At the a learned potential level, glassy As26Se74 shows a density of 4.210 g/cm³, a number density of 32.540 atoms/nm³ and a mean coordination of 2.262. At the r²SCAN+rVV10 with HSE06 band edges level, N incorporated on the Te sublattice in HgCd3Te4 in P-43m shows a transition level above valence band (0/-1) of 0.04 eV and a transition level below conduction band (0/-1) of 1.08 eV. According to r²SCAN, Al4GeC2 in P-3m1 has a formation energy of -0.05 eV per atom. According to r²SCAN, YNi4Zn in Cmmm has a field gradient Vzz (Y) of 7.71 ×10²¹ V/m², a field gradient's asymmetry (Y) of 0.45, a field gradient Vzz (Zn) of -6.23 ×10²¹ V/m², a field gradient's asymmetry (Zn) of 0.98, a quadrupole coupling size (Zn) of 18.4 MHz and a highest NQR line (Zn) of 4.88 MHz. According to r²SCAN, Ag2F5 in C2/m has a nearest neighbours (Ag–F) of 1.91 Å. At the r²SCAN+rVV10 level, Nb2PS10 in P21212 shows a field gradient Vzz (P) of -2.50 ×10²¹ V/m² and a field gradient's asymmetry (P) of 0.92. As measured, unstrained Co2FeSi (Fm-3m) has a saturation moment per atom of 1.49 μB. At the LAK level, Co2FeSi in Fm-3m (-1.2% uniaxial strain along [001]) shows a magnetic moment of 1.50 μB per atom. At the r²SCAN level, non-crystalline Fe59Ni17B24 (remark: a learned potential made the glass) shows a density of 7.478 g/cm³, a mean coordination of 11.99, a mean bond length of 2.423 Å and a formation energy of -0.015 eV/atom. At the r²SCAN level, Hf3SnO8 in P2 shows a volume of 12.2 Å³ per atom. According to r²SCAN, Na5AuP2 in P63/mmc has a theoretical band gap of 0.72 eV. In experiments on unstrained ZnAl2O4 (gahnite, Fd-3m), the density is 4602 kg/m³ (293 K). According to HSE, zinc aluminate spinel (-1% uniaxial strain along [110]) has a density of 4.624 g/cm³, a mean distance to the nearest neighbour of 1.913 Å, a shortest distance from O to its first shell of neighbours of 1.905 Å, a longest distance from O to its first shell of neighbours of 1.952 Å and a mean transverse strain of 0.268 %. At the r²SCAN+rVV10 level, Ag6MoBr12 in R-3 shows a nearest neighbours (Mo–Br) of 2.50 Å and a nearest neighbours (Ag–Br) of 2.66 Å. According to r²SCAN+rVV10, kawazulite (Bi2Te2Se) (at 300 K) has a median speed (heat carriers along the worst direction) of 0.90 km/s and a median lifetime (heat carriers along the worst direction) of 88 ps. Experiment gives CdP2 (P43212) a thermal conductivity of 15 W/(m K) (single crystal, 300 K). According to r²SCAN, beta-CdP2 in P43212 (at 300 K) has a lattice thermal conductivity of 8.3 W/(m K), an isotopically pure lattice thermal conductivity of 8.5 W/(m K), a lattice thermal conductivity in 100 nm grains of 2.6 W/(m K), a lattice thermal diffusivity of 5.3 mm²/s, an isochoric heat capacity of 1.56 MJ/(m³ K) and a heat capacity weighted anharmonic linewidth percent of frequency of 1.1. At the r²SCAN level, ScTa2Fe9 in R-3m shows a volume of 13.5 Å³ per atom. At the r²SCAN level, RbLu(SO4)2 in P2/c (at 300 K) shows a frequency below which heat is carried (50%) of 46 cm-1 and a frequency below which heat is carried (90%) of 157 cm-1. At the r²SCAN level, La5MgZn6 in Immm shows a plasma frequency of 2.64 eV, a rms Fermi velocity of 3.05 ×10⁵ m/s, a resistivity times mean free path of 24.7 ×10⁻¹⁶ Ω m², a lowest plasma frequency of 2.39 eV, a highest plasma frequency of 2.79 eV and a resistivity times mean free path along best axis of 21.4 ×10⁻¹⁶ Ω m². At the r²SCAN+rVV10 level, Cs2TlCa2Cl7 in I4/mmm shows a distance to the next valence band of 0.00 eV. According to r²SCAN, MnPt4Zn3 in I4/mmm has a resistivity times mean free path along worst axis of 22.9 ×10⁻¹⁶ Ω m². According to r²SCAN, the 99Ru Mössbauer spectrum of Na2Ru(NO)(NO2)4(OH)·2H2O in C2/m has an isomer shift against Ru metal (Ru) of -0.15 mm/s, a quadrupole coupling (Ru) of -0.09 mm/s, a field gradient Vzz (Ru) of -1.11 ×10²¹ V/m² and a field gradient's asymmetry (Ru) of 0.77. At the r²SCAN level, MnCr2Se4 in C2/m (remark: without LO-TO splitting) shows a highest zone-center phonon of 279 cm⁻¹. According to r²SCAN+rVV10, Li2AgBr3 in Imm2 has a distance to the next valence band of 0.15 eV. At the r²SCAN level, AIS in R-3m shows a nearest neighbours (Ag–S) of 2.35 Å and a nearest neighbours (In–S) of 2.62 Å. According to r²SCAN, orthorhombic perovskite zinc metagermanate has an electron mass (along b) of 0.25 m_e, an electron mass (along c) of 0.27 m_e and an electron mass (along a) of 0.27 m_e.